First-principles data

| formula | symmetry | system | functional | remark | net moment [μB per atom] | measured |
|---|---|---|---|---|---|---|
| FeCu | P4/mmm | - | r2SCAN | - | 1.4 | FeCu (alloy, Fm-3m): saturation moment per atom = 1.162 μB (0 K, saturation magnetization) |
| Sc3In5O12 | Ia-3d | - | r2SCAN | - | 0.0 | - |
| FeTaSb7(BF4)7F36 | Pm | - | r2SCAN+rVV10 | the magnetic order is undecided | 0.1 | - |
| Cr(OH)3 | R-3 | - | r2SCAN+U | - | 0.4 | - |
| Sr2IrIn2As3 | P-6m2 | - | r2SCAN | - | 0.0 | - |
| Fe3Zn | R-3m | - | PBEsol+SOC | - | 1.8 | - |
| TaS2 | P63mc | - | optB86b-vdW | - | 0.0 | - |
| Ba3ZnRuIrO9 | P-3m1 | - | r2SCAN | - | 0.0 | - |
| NiFe2ZnN | P4/mmm | - | N12 | - | 0.7 | - |
| TiGeTe | Immm | - | r2SCAN+rVV10 | - | 0.0 | - |
| Mg2Sc2Zr6C3N7 | Cmmm | - | r2SCAN | - | 0.0 | - |
| Sr2VInAl2S8 | P-42m | - | LDA | - | 0.1 | - |
| CaNiRuO6 | C2 | - | r2SCAN+U | - | 0.2 | - |
| TiNi6Ga | P4/mmm | - | r2SCAN | the magnetic order is undecided | 0.1 | - |
| HgRu(SO4)2 | P-1 | - | r2SCAN | - | 0.0 | - |
| MoMnNi6 | P4/mmm | - | r2SCAN | - | 0.0 | - |
| rutile PdO2 | - | - | r2SCAN | the magnetic order is undecided | 0.0 | - |
| Li5Nb6O18 | P1 | - | HSE06 | - | 0.0 | - |
| FeCo3Si2 | C2/m | - | HSE12s | - | 1.2 | - |
| Ba2CuSe3 | Amm2 | - | r2SCAN | - | 0.0 | - |
| Mn(BF4)2 | C2/m | - | r2SCAN+U+rVV10 | - | 0.5 | - |
| ZnSb2Te | R3m | - | HSE06 | - | 0.0 | - |
| BiNiO3 | P21/m | - | r2SCAN+U | - | 0.0 | - |
| BiFeSc2O6 | R3 | - | r2SCAN+U | - | 0.0 | - |
| U2Co3Si | P6_3/mmc | +3.6% biaxial strain in the (0001) plane | LDA | - | 0.0 | - |
| C10H6Br4Cl2CuN2 | C2/c | - | r2SCAN+rVV10 | - | 0.0 | - |
| Na3Bi3PaTe8 | R-3m | - | r2SCAN+rVV10 | - | 0.0 | - |
| Mg2HfTiN4 | I-4m2 | - | r2SCAN | - | 0.0 | - |
| orthorhombic SrCuO2 | - | - | r2SCAN | - | 0.0 | - |
| Sr2Bi2O7 | Imma | - | r2SCAN | - | 0.0 | - |
| Pd4Au3In | I4/mmm | - | r2SCAN | - | 0.0 | - |
| TlGdCu2F8 | I422 | - | r2SCAN+U | - | 0.8 | - |